Computed values

formula & space group & case & observed & method & remark & result \\
\hline
Ca2SrTe3 & P-3m1 & - & - & DFT (r2SCAN) & - & entropy at 298.15 K 253.32 J/(mol K) \\
H12K2N6Sn & R-3 & - & - & DFT (r2SCAN) & - & vib. entropy (50 K) 34 J/(mol K); vib. entropy (100 K) 97 J/(mol K); vib. entropy (200 K) 216 J/(mol K); vib. entropy (298 K) 317 J/(mol K); vib. entropy (600 K) 542 J/(mol K); vib. entropy (1000 K) 739 J/(mol K) \\
HfMnW & Imma & - & - & DFT (r2SCAN) & - & ΔE_hull 64 meV atom⁻¹; cohesive energy per atom 5.97 eV per atom; N(EF) 0.45 per eV per atom; bare Sommerfeld coefficient 3.21 mJ/(mol K²); volumetric mass density 14.02 g/cm^3; spin-orbit-corrected formation energy per atom -0.112 eV per atom \\
Hf2BC & Cmcm & - & - & DFT (r2SCAN) & - & ΔE_hull 45 meV atom⁻¹; cohesive energy per atom 7.57 eV per atom; N(EF) 0.27 per eV per atom; bare Sommerfeld coefficient 2.56 mJ/(mol K²); volumetric mass density 12.28 g/cm^3; spin-orbit-corrected formation energy per atom -0.939 eV per atom \\
cubic perovskite O3SiSr & - & - & O3SiSr (C2/c): standard entropy = 96.6 J/(mol K) (298 K) & DFT (r2SCAN) & - & vib. entropy (50 K) 1.5 J/(mol K); vib. entropy (100 K) 12.0 J/(mol K); vib. entropy (200 K) 44.0 J/(mol K); vib. entropy (298 K) 75.5 J/(mol K); vib. entropy (600 K) 148.0 J/(mol K); vib. entropy (1000 K) 208.5 J/(mol K) \\
AgCa3Ni8 & R3m & - & - & DFT (r2SCAN) & - & ΔE_hull 56 meV atom⁻¹; cohesive energy per atom 3.94 eV per atom; N(EF) 0.67 per eV per atom; bare Sommerfeld coefficient 19.0 mJ/(mol K²); volumetric mass density 6.69 g/cm^3 \\
O2Si & C222_1 & pressure: 4 GPa & O2Si (amorphous) at ambient pressure: linear thermal expansion coefficient = 0.5 10⁻⁶/K (300 K); O2Si (cristobalite) at ambient pressure: standard entropy = 42.68 J/(mol K) (298 K); O2Si (α-quartz, P3121) at ambient pressure: Grüneisen parameter = 0.667 (293 K, from measured expansion, bulk modulus and heat capacity), heat capacity = 43.8 J/(mol K) (single crystal, 298 K) & DFT-PBEsol & - & lowest q = 0 optical phonon frequency ν_opt (minus sign if imaginary) 55.23 1/cm; linear CTE α_avg (300 K) 11.82 ×10⁻⁶ K⁻¹; Grüneisen parameter at 300 K 0.677; Cp at 300 K 44.82 J/(mol K); entropy at 298.15 K 44.76 J/(mol K) \\
Ca2MoN3 & P-1 & - & - & DFT (r2SCAN) & - & CV at 50 K 18.6 J/(mol K); CV at 100 K 54.6 J/(mol K); CV at 200 K 97.8 J/(mol K); CV at 298 K 117.6 J/(mol K); CV at 600 K 139.2 J/(mol K); CV at 1000 K 145.8 J/(mol K) \\
epsilon-FeSi & - & - & Sommerfeld coefficient = 5.1 mJ/(mol K²) (cubic, linear term below 0.1 K, from defect-induced carriers), density = 6.1 g/cm³ (cubic, 298 K) & DFT (r2SCAN) & - & ΔE_hull 0.0 meV atom⁻¹; cohesive energy per atom 4.94 eV per atom; N(EF) 0.33 per eV per atom; bare Sommerfeld coefficient 1.54 mJ/(mol K²); volumetric mass density 6.35 g/cm^3 \\
CsN2V & Fd-3m & - & - & DFT (r2SCAN) & - & CV at 50 K 22.8 J/(mol K); CV at 100 K 42.0 J/(mol K); CV at 200 K 65.6 J/(mol K); CV at 298 K 78.4 J/(mol K); CV at 600 K 92.4 J/(mol K); CV at 1000 K 96.8 J/(mol K) \\
amorphous Al2O3-TiO2 (molar ratio 60:40) & - & - & - & r2SCAN+rVV10 & a learned potential made the glass & vibrational entropy (300 K) 1.66 k_B per atom; ZPE 86.9 meV atom⁻¹ \\
F16Ga2Sr5 & Ccce & - & - & DFT (r2SCAN) & - & CV at 50 K 110 J/(mol K); CV at 100 K 267 J/(mol K); CV at 200 K 435 J/(mol K); CV at 298 K 499 J/(mol K); CV at 600 K 552 J/(mol K); CV at 1000 K 566 J/(mol K) \\
AlAuS2 & R-3m & - & - & a learned potential, harmonic, on a structure that the potential relaxed and DFT didn't & - & ω_upper/ω_lower of the lowest phonon gap (MLIP, 1 if none) 1; EZP (ML potential) 46.7 meV atom⁻¹; S_vib (298 K, MLIP) 116.4 J/(mol K) \\
CuSn (Cu → Fe substitution at 2 of 10 Cu sites) & - & - & - & DFT (r2SCAN) & - & excess volume relative to the pure elements -4.73 %; enthalpy of formation -0.0088 eV/atom; decomposition energy (compound minus competing phases) 0.0326 eV/atom \\
Mg3Pt3Zn2 & Immm & - & - & DFT (r2SCAN) & - & ΔE_hull 18 meV atom⁻¹; cohesive energy per atom 3.86 eV per atom; N(EF) 0.25 per eV per atom; bare Sommerfeld coefficient 4.80 mJ/(mol K²); volumetric mass density 10.78 g/cm^3; spin-orbit-corrected formation energy per atom -0.694 eV per atom \\
(001) Ir2Rh surface & I4/mmm & film thickness 11.4 Å & - & PBEsol+DMFT & - & electronic heat capacity coefficient 8.025 mJ/(mol K²) \\
Hf2N4TiZr & R-3m & - & - & PBEsol+DMFT & - & electronic heat capacity coefficient 6.808 mJ/(mol K²) \\
Ge2MoSi2W & Cmmm & - & - & PBEsol+DMFT & - & electronic heat capacity coefficient 1.266 mJ/(mol K²) \\
A15 Nb3Rh & - & - & - & DFT (r2SCAN) & - & lowest q = 0 optical phonon frequency ν_opt (minus sign if imaginary) 110.5 1/cm; linear CTE α_avg (300 K) 5.633 ×10⁻⁶ K⁻¹; Grüneisen parameter at 300 K 1.540; Cp at 300 K 97.28 J/(mol K); entropy at 298.15 K 132.32 J/(mol K) \\
Al2CoNi & P4/mmm & - & - & PBEsol+DMFT & - & electronic heat capacity coefficient 9.700 mJ/(mol K²) \\
NbSnS2Se2 & C2/m & +4.5% shear strain between [010] and [001] & - & PBEsol+DMFT & - & electronic heat capacity coefficient 7.932 mJ/(mol K²) \\
Au5CuZn8 & I-4 & - & - & DFT (r2SCAN) & - & ΔE_hull 94 meV atom⁻¹; cohesive energy per atom 2.45 eV per atom; N(EF) 0.29 per eV per atom; bare Sommerfeld coefficient 9.5 mJ/(mol K²); volumetric mass density 11.73 g/cm^3; spin-orbit-corrected formation energy per atom -0.113 eV per atom \\
AlB2Cr2 & P4/mbm & - & - & DFT (r2SCAN) & - & ΔE_hull 23 meV atom⁻¹; cohesive energy per atom 4.96 eV per atom; N(EF) 0.42 per eV per atom; bare Sommerfeld coefficient 5.00 mJ/(mol K²); volumetric mass density 5.58 g/cm^3 \\
CoPdP & P4/nmm & - & - & PBEsol+DMFT & - & electronic heat capacity coefficient 1.743 mJ/(mol K²) \\
amorphous B40Ni50W10 & - & - & - & DFT (r2SCAN) & a learned potential made the glass & vibrational entropy (300 K) 2.65 k_B per atom; ZPE 60.5 meV atom⁻¹ \\
fcc Ti & - & - & Ti (P63/mmc): cohesive energy = 112 kcal/mol (298 K), Sommerfeld coefficient = 3.38 mJ/(mol K²); Ti (α, P63/mmc): density = 4.506 g/cm³ & DFT (r2SCAN) & - & ΔE_hull 92 meV atom⁻¹; cohesive energy per atom 4.60 eV per atom; N(EF) 1.43 per eV per atom; bare Sommerfeld coefficient 3.36 mJ/(mol K²); volumetric mass density 4.55 g/cm^3 \\
CaP4Ru4Sr & Cmmm & - & - & DFT-PBEsol & - & linear CTE α_avg (300 K) 18.04 ×10⁻⁶ K⁻¹; Grüneisen parameter at 300 K 1.626; Cp at 300 K 228.8 J/(mol K); entropy at 298.15 K 264.0 J/(mol K) \\
InPt4Sb3Sr2 & P-4m2 & - & - & DFT (r2SCAN) & - & ΔE_hull 18 meV atom⁻¹; cohesive energy per atom 4.50 eV per atom; N(EF) 0.49 per eV per atom; bare Sommerfeld coefficient 11.6 mJ/(mol K²); volumetric mass density 10.3 g/cm^3; spin-orbit-corrected formation energy per atom -0.834 eV per atom \\
Pd2Sn3Y3 & P-62m & - & - & DFT (r2SCAN) & - & ΔE_hull 77 meV atom⁻¹; cohesive energy per atom 4.67 eV per atom; N(EF) 0.46 per eV per atom; bare Sommerfeld coefficient 8.80 mJ/(mol K²); volumetric mass density 7.38 g/cm^3; spin-orbit-corrected formation energy per atom -0.877 eV per atom \\
Cs2NpSe4 & I4/mmm & - & - & r2SCAN+rVV10 & - & ΔE_hull 118 meV atom⁻¹; cohesive energy per atom 3.76 eV per atom; N(EF) 0.42 per eV per atom; bare Sommerfeld coefficient 6.93 mJ/(mol K²); volumetric mass density 5.21 g/cm^3; spin-orbit-corrected formation energy per atom -1.313 eV per atom \\
NbAs & P-6m2 & - & NbAs (I41md): Sommerfeld coefficient = 0.09 mJ/(mol K²) (below 7 K, by thermal relaxation calorimetry, on three single crystals together) & DFT (r2SCAN) & - & dimensionless electron–phonon coupling (EPC) strength λ 0.08; Σλ_ν/λ for the three lowest phonon branches (ν = 1–3) 59 %; SC transition temperature (Tc) 0.00 K; Tc^aniso 0.00 K; γ (with electron-phonon mass enhancement) 0.93 mJ/(K² mol of formula units); spin-summed density of states at the Fermi energy 0.18 per eV per atom \\
BGaPt3 & P2_1/m & - & - & DFT (r2SCAN) & - & ΔE_hull 97 meV atom⁻¹; cohesive energy per atom 5.57 eV per atom; N(EF) 0.23 per eV per atom; bare Sommerfeld coefficient 2.70 mJ/(mol K²); volumetric mass density 15.67 g/cm^3; spin-orbit-corrected formation energy per atom -0.319 eV per atom \\